Laboratory data

As measured, ZnH8C4Br2O2 (P21/c, 68 atoms per cell, 150 K, diffraction) is found to have a unit cell volume of 832.7 Å³.
As measured, Cs2TiF6 (P-3m1, Z = 1, 295 K, diffraction) is found to have a unit cell volume of 167.3 Å³.
GeS2 (P42/nmc, 6 atoms per cell, powder, Rietveld refinement) was studied experimentally, and its unit cell volume equals 132.1 Å³.
K5V3F14 (chiolite type, tetragonal, P4/mnc, 44 atoms per cell, single crystal, 298 K, X-ray diffraction) was studied experimentally, and its unit cell volume equals 687.8 Å³.